Experimental results

Experiment gives Sn (beta (white tin), I41/amd, 4 atoms per cell, 298 K, average of several determinations) a volume of the unit cell of 108 Å³. Experiments find that Na3SbS4 (tetragonal, P-421c, Z = 2, synchrotron powder XRD) has a volume of the unit cell of 374 Å³. Experiment gives Ti2O3 (corundum type, R-3c, hexagonal axes, 30 atoms per cell, 450 K) a volume of the unit cell of 314 Å³. Experiment gives Rb3Pr3P4S16 (P-1, 52 atoms per cell, diffraction) a volume of the unit cell of 1390 Å³. Experiment gives KTeF5 (Pbcm, Z = 4, diffraction) a volume of the unit cell of 490 Å³. Experiment gives BaPHO4 (Pnma, 84 atoms per cell, diffraction) a volume of the unit cell of 1130 Å³. Experiment gives ZrSiO4 (zircon, I41/amd, Z = 4) a volume of the unit cell of 261 Å³. Experiment gives SmSeF (PbFCl type, P4/nmm, 6 atoms per cell) a volume of the unit cell of 112 Å³.